DFT results

Li2SiS3 (Cmc2_1, No. 36); DFT-HSE06; mean atomic volume: 19.5 A^3/atom
MnPtNi4 (Cmmm); PET-OMat-S (machine-learned potential); mean atomic volume: 12.0 A^3/atom
LaSO (I4/mmm, No. 139); PET-OMAD-S+D3(BJ) (machine-learned potential); mean atomic volume: 19.5 A^3/atom [observed: LaSO (Cmce): volume = 19.43 Å³/atom (diffraction)]
indium gallium aluminum nitride (In2GaAl2N5) (R3m, No. 160); DFT-PBEsol; mean atomic volume: 12.6 A^3/atom
In3Al2Sb2As3 (R3m, No. 160); r2SCAN0+SOC; mean atomic volume: 28.2 A^3/atom
hafnium iron nickel silicide (HfFeNiSi2) (I-4m2, No. 119), -2.4% [001] uniaxial strain; r2SCAN+SOC; mean atomic volume: 13.1 A^3/atom
Zr2Ti2Ag intermetallic (Cmme, No. 67), (2,2) superlattice; DFT-HSE06; mean atomic volume: 19.7 A^3/atom
tetragonal AgInSe2, +1% (110) biaxial strain; PET-OMat-S (machine-learned potential); mean atomic volume: 29.3 A^3/atom [observed: unstrained AgInSe2 (I-42d): volume = 27.27 Å³/atom (diffraction)]